a-Hf₀.₆₅Al₀.₂Si₀.₁₅O₀.₇₆N₀.₇₆; r2SCAN+rVV10 (remark: a learned potential made the glass); optical dielectric constant 5.18; static dielectric constant 21.9
Mo1 O12 P4 (space group P1̄, No. 2); r2SCAN+U; DOS effective mass m_d* of the conduction band 24 m_e; effective density of states for electrons at T = 300 K 3e+21 per cm³; E(next same-spin CB) − E(lowest CB) 1.12 eV; m*_DOS,h 23 m_e; effective density of states in the valence band at 300 K 2.7e+21 per cm³; E(VB) − E(VB−1) in the spin channel of the valence-band maximum 0.28 eV
lead vanadium chloride (Pb₂VCl₆) (space group R3̄, No. 148); HSE06; max abs(m) in V atomic spheres 2.46 μ_B
NaAgF3 (space group P21/c); r2SCAN; CBM effective mass 2.70 m_e
intermetallic La₆ScMg₅ (space group Cmmm, No. 65); r2SCAN (remark: metallic, and in good metals electrons carry most of the heat); Pugh's ratio B/G 1.72; longitudinal wave velocity 3.72 km/s; transverse sound velocity 2.13 km/s; average sound velocity 2.37 km/s; T_D 223 K; glass limit of κ_lat 0.45 W/(m·K)
zirconium aluminum phosphide (Zr₆AlP₂) (space group P6̄2m, No. 189); r2SCAN; minimum zirconium–aluminum bond distance d_min 2.69 Å; minimum zirconium–phosphorus bond distance d_min 2.73 Å
calcium copper arsenide (CaCuAs) (space group P6̄2m, No. 189); PET-MAD-S 1.6 (machine-learned potential) (remark: without LO-TO splitting); ω_max(Γ) 285 cm^-1
intermetallic MoCo₅Ga₄ (space group P4/mmm, No. 123); r2SCAN; 4d orbital population per Mo atom (occupied states) 5.3; DOS-weighted average of E − E_F over occupied Mo 4d states -2.98 eV; 3d orbital population per Co atom (occupied states) 7.9; DOS-weighted average of E − E_F over occupied Co 3d states -2.26 eV; 4s orbital population per Ga atom (occupied states) 1.1; DOS-weighted average of E − E_F over occupied Ga 4s states -7.94 eV
intermetallic Cu₈Al (space group C2/m, No. 12); PBEsol; formation energy -0.09 eV atom⁻¹
Ag1 F6 Se1 (space group P312, No. 149); r2SCAN; V/N 14.8 Å³/atom
Bi2OSe2 (space group P4/nmm); r2SCAN + SOC (remark: The undoped crystal's own electrons and holes change the coefficient by 10 μV/K or more up to 10¹⁹ per cm³ at 600 K and up to 10²⁰ at 900 K, and the second set's often at heavier doping and lower temperature too. Those values, of which some even have their sign reversed, hang on the gap, and on giving electrons and holes the same relaxation time. r2SCAN usually makes a gap too narrow. HSE06 gives these bands a gap of 0.48 eV); undoped Seebeck coefficient at 300 K in the density-of-states scattering model -303 μV/K; undoped Seebeck coefficient at 600 K in the density-of-states scattering model -179 μV/K; undoped Seebeck coefficient at 900 K in the density-of-states scattering model -143 μV/K
magnesium manganese telluride (MgMnTe₂) (space group P3m1, No. 156); r2SCAN+rVV10, by a search for non-collinear orders; total magnetization from a noncollinear calculation 0.00 μB per formula unit
yttrium rhodium phosphide (YRh₆P₄) (space group P6̄, No. 174); r2SCAN; electric field gradient (EFG) V_zz at yttrium nuclei -1.74 ×10²¹ V/m²; electric field gradient asymmetry η at the yttrium nucleus 0.00
LiRhCu6 (space group P-6m2); r2SCAN; formation energy -0.03 eV atom⁻¹
TiGe₂(001) (Fddd)/PdSe₂(001) (Pbca) interface; r2SCAN+rVV10 (remark: this method failed a lab check: work of separation); interfacial work of separation 1.04 J/m²
Mg2Ir2Zn3 (space group C2/m); r2SCAN; ratio of absorption cross-section to particle volume for a small sphere suspended in water at wavelengths of 400 to 700 nm 16 μm²/μm³; ratio of absorption cross-section to particle volume for a small sphere suspended in water at wavelengths of 700 to 1350 nm 5.4 μm²/μm³
Au2Ir2Te5 (space group P21/m); r2SCAN+rVV10; calculated density 11.04 g/cm3; E_compound − E_competing phases 86 meV per atom; cohesive energy per atom 4.09 eV atom⁻¹; Fermi-level density of states 0.28 per eV per atom
Gd5Si3C (space group P63/mcm); r2SCAN; maximum spin moment within an atomic sphere 7.19 μ_B; ΔE (lowest non-altermagnetic order minus lowest altermagnetic order) -22 meV per magnetic atom
RhIr2Te6 (space group C2/m); r2SCAN; bulk modulus B 90 GPa
RbNdS₂(0001) (R3̄m)/Bi₂Te₃(0001) (R3̄m) interface; r2SCAN+rVV10; interfacial work of separation 0.217 J/m²; minimum atom–atom distance between film and substrate 3.89 Å; interface dipole potential step ΔV -1.87 eV
nickel gallium oxide (NiGa₂O₄) (space group Imma, No. 74); GW (G0W0@r2SCAN); calculated E_g 3.00 eV [measured: NiGa2O4 (alloy, Fd-3m): band gap = 3.8 eV (film, spectroscopic ellipsometry)]
Co13Pt3 (space group P-6m2); PBEsol; cell length a 5.081 Å; c lattice constant 8.166 Å
yttrium silver fluoride (YAg₃F₆) (space group R3̄c, No. 167); r2SCAN (remark: has imaginary modes; without LO-TO splitting); ω_max(Γ) 490 cm^-1
(101̄0)-oriented intermetallic Au₃CuIn₂Sn₆ surface (space group P3̄m1, No. 164), 7.6 Å film; rev-vdW-DF2; workfunction 4.32 eV
Sr2Ti2Bi2OF2 (space group I4/mmm), (100) surface, 4.1 Å film; HSE06; calculated E_g 0.44 eV
tin niobium selenide (SnNbSe₂) (space group P6̄m2, No. 187); r2SCAN; density of states at the Fermi energy including spin-orbit interaction 0.31 per eV per atom
Mg14FeZn (space group P-6m2); r2SCAN; total magnetic moment per atom 0.00 μB per atom
yttrium hafnium zirconium nitride (YHf₂ZrN₄) (space group R3̄m, No. 166); PBEsol; elastic shear modulus 160 GPa; E-modulus 395 GPa
potassium bismuth magnesium fluoride (KBiMgF₆) (space group P3̄1c, No. 163); r2SCAN; formation energy -3.05 eV atom⁻¹
tantalum ruthenium arsenide (TaRuAs) (space group Pnma, No. 62); r2SCAN; formation energy -0.44 eV atom⁻¹
intermetallic TaRu₂ (space group Cmmm, No. 65); r2SCAN; D(E_F) 0.95 per eV per atom
BaZn9Al2 (space group I41/amd); r2SCAN; Ba 5d contribution to N(E_F) in states per eV per Ba atom 0.56; Zn 3d contribution to N(E_F) in states per eV per Zn atom 0.009; Al 3p contribution to N(E_F) in states per eV per Al atom 0.26